Simulation summary

- Cd4Hg3ZnS8 [Pm], neutral S vacancy (site 7 of 8), 32-atom cell: PBE0 theoretical width of the largest electronic gap close to EF 2.523 eV, theoretical electronic gap between occupied and empty levels 2.523 eV
- iridium trifluoride (01-12) [R-3c] deposited on gallium fluoride (01-12) [R-3c]: r²SCAN+rVV10 ideal work of separation (W_sep) 2.26 J m-2, shortest distance across the interface 1.89 Å, potential step due to the interface dipole -0.588 eV
- monoclinic P2Se5 [P21/c, No. 14]: PBE0 average volume per atom 32.9 Å^3/atom; vs lab value: volume 26.97 Å³/atom (295 K, diffraction)
- Ti2Co2SiGe [Pmc21], 4 + 4 superlattice: PBEsol average volume per atom 13.0 Å^3/atom
- L12 PdCu3 [Pm-3m, No. 221]: vdW-DF3-opt2 lattice parameter along the a axis 3.691 Å; vs lab value: a = 3.662 Å (α', ordered Cu3Au type)
- tetragonal LiBaInSb2 [I-4m2, No. 119]: PET-OMat-S (machine-learned potential) elastic stiffness constant C44 8.74 GPa, VRH Poisson's ratio 0.318, longitudinal wave velocity of the polycrystalline aggregate 3.031 km/s, transverse sound velocity vt of the polycrystalline aggregate 1.565 km/s, Debye temperature (elastic) 166.4 K
- hexagonal SrInAsO [P63mc, No. 186]: HSE06 with spin–orbit coupling intrinsic electrical conductivity divided by the relaxation time at 900 K 0.00015 ×10¹⁸ per Ω m s
- triclinic ordered Zr0.5Ti0.5O2 [P1, No. 1], free holes: r²SCAN with spin–orbit coupling Seebeck coefficient (1e+18 cm⁻³ doping, 900 K) 804 uV/K, Seebeck coefficient (1e+19 cm⁻³ doping, 900 K) 606 uV/K, Seebeck coefficient (1e+20 cm⁻³ doping, 900 K) 408 uV/K, Seebeck coefficient (1e+21 cm⁻³ doping, 900 K) 221 uV/K
- MgAgAs-type ErNiSb, +2% biaxial (110) strain at constant perpendicular cell length: PBEsol avg. NN distance rNN 2.726 Å, shortest Er–neighbor distance in the first coordination shell 2.736 Å, distance from Er to its farthest first-shell neighbor 2.751 Å
- stibioclaudetite (SbAsO3) [P21/c, No. 14], interstitial hydrogen atom: DD-RSH-CAM (1+/0) charge transition level above the VBM 3.79 eV, (1+/0) charge transition level below the CBM 1.59 eV, (0/1-) charge transition level above the VBM 3.85 eV, (0/1-) charge transition level below the CBM 1.54 eV
- Ca2Zr3O8 [C2/m], at 600 K: r²SCAN upper cut-off frequency enclosing 50% of the integrated spectral thermal conductivity κ(ω) for 100 nm grains 76 cm-1, upper cut-off frequency enclosing 90% of the integrated spectral thermal conductivity κ(ω) for 100 nm grains 263 cm-1
- Zn2GeSiP4 [I-4], Si vacancy: HSE06 (remark: further charges may be stable) (2+/1+) charge transition level above the VBM 0.36 eV, (2+/1+) charge transition level below the CBM 1.53 eV, (1+/0) charge transition level above the VBM 0.45 eV, (1+/0) charge transition level below the CBM 1.43 eV
- trigonal Sc3Rh2Ir [P-3m1, No. 164]: r²SCAN compression modulus 160 GPa
- ML arsenene/magnesium(10-10) interface: r²SCAN+rVV10 work per unit area to rigidly separate the interface 0.545 J m-2, vertical separation dz at the interface 2.64 Å, WF of the contact 3.836 eV
- La6AlSn [P4/mmm]: r²SCAN stiffness coefficient c11 62.7 GPa, stiffness coefficient c12 29.9 GPa, stiffness coefficient c13 29.2 GPa, stiffness coefficient c33 65.7 GPa, stiffness coefficient c44 29.8 GPa, stiffness coefficient c66 29.1 GPa
- CaFePoO6 [P-31c]: r²SCAN+U average volume per atom 13.4 Å^3/atom
- Fe10O9F11 [P1]: r²SCAN+U energy separation to the next valence band of the same spin 1.23 eV, absolute energy difference between the majority- and minority-spin VBMs 0.89 eV
- orthorhombic V6AlGe [Amm2, No. 38]: PBEsol compression modulus 186 GPa
- SnSe [P21/m], -3% uniaxial strain along [100], other dimensions held: HSE06 theoretical minimum direct band gap 0.810 eV, hole conductivity effective mass (directional harmonic mean) 0.119 m₀; vs lab value: unstrained SnSe (Pnma): smallest direct gap 1.3 eV (bulk); unstrained SnSe (orthorhombic, distorted NaCl, Pnma): hole mass 0.15 m_e
- tetragonal Hf2AgAu [P4mm, No. 99]: r²SCAN average QTAIM charge of Hf 0.97 e, average QTAIM charge of Ag -0.65 e, average QTAIM charge of Au -1.18 e
- orthorhombic RuCoAl [Cmcm, No. 63], (001) in-plane biaxial strain of +0.8%: r²SCAN min. optical phonon freq. at Γ (imag. as negative) 36.52 cm-1
- CClN [Pmmn], at 6 GPa: LDA min. optical phonon freq. at Γ (imag. as negative) 119.5 cm-1
- BaAg3Ga [Imma]: r²SCAN ε′(633 nm) -6.5, ε2 at 633 nm 17
- Ca3Pd2Zn7 [R-3m]: r²SCAN bare intraband plasma frequency ħω_p 4.12 eV, unscreened plasma energy (minimum over polarisation directions) 3.98 eV, lowest plasmon energy 11.21 eV, plasmonic quality factor −ε1/ε2 at 633 nm 1.5, solar absorptance αs (opaque) 25 %, visible light transmittance of a 10 nm film 38 %
- Rb2GeBr2I2 [I4/mmm], -1% biaxial strain in the (001) plane: PBEsol average volume per atom 37.5 Å^3/atom
- cubic Ta2O3F3 [I213, No. 199], start: r²SCAN: G₀W₀@r²SCAN G_0W_0(r²SCAN) QP spectral weight Z at the Fermi energy 0.56, band narrowing at EF from r2SCAN to G0W0 4 %, G0W0 occupied bandwidth (r2SCAN starting point) 0.40 eV
- layered perovskite Sr2RuO4 [I4/mmm, No. 139], at 10 GPa: r²SCAN lattice parameter along the a axis 3.787 Å, cell parameter along the c axis 12.54 Å, density ρ 6.284 g/cc, avg. NN distance rNN 2.074 Å, shortest O–neighbor distance in the first coordination shell 1.894 Å, distance from O to its farthest first-shell neighbor 2.054 Å; vs lab value: Sr2RuO4 (K2NiF4 type, I4/mmm) at ambient pressure: a = 3.869, c = 12.764 Å, density 5.911 g/cm³
- BaNiPdO4 [Imma]: r²SCAN+U distance to the convex hull 206 meV per atom, density ρ 6.29 g/cc
- monoclinic Y3Ni3Ge [C2/m, No. 12]: r²SCAN electron occupation of the 4d subshell per yttrium atom 2.1, mean energy of the filled yttrium 4d states measured from the Fermi level -2.06 eV, electron occupation of the 3d subshell per nickel atom 8.9, mean energy of the filled nickel 3d states measured from the Fermi level -1.88 eV, electron occupation of the 4s subshell per germanium atom 1.4, mean energy of the filled germanium 4s states measured from the Fermi level -9.06 eV
- trigonal BaCu2SnS4 [P3121, No. 152]: r²SCAN with spin–orbit coupling valence-band spin splitting 33 meV, valence-band spin-splitting coefficient α 0.33 eV Å, spin splitting of the conduction band 0.00 meV
- cubic DyPo [Fm-3m, No. 225]: r²SCAN+rVV10 scattering efficiency per unit path length and solid angle of the strongest Raman peak 0 ×10⁻⁹ per cm per sr, Raman efficiency (total) 0 ×10⁻⁹ per cm per sr
- cubic TaV3Ru4 [Im-3m, No. 229], double counting: fixed, bands: r2scan, kelvin: 600: r²SCAN+DMFT at 600 K with a fixed double counting, paramagnetic energy gap from paramagnetic DMFT 0.0 eV, DMFT mass renormalization 1.40, γ per formula unit (DMFT) 39.1 mJ/(mol K²), maximum single-axis long-lived local moment of the paramagnetic phase from DMFT 0.58 Bohr magnetons, maximum instantaneous local moment along a single axis (DMFT) 1.91 Bohr magnetons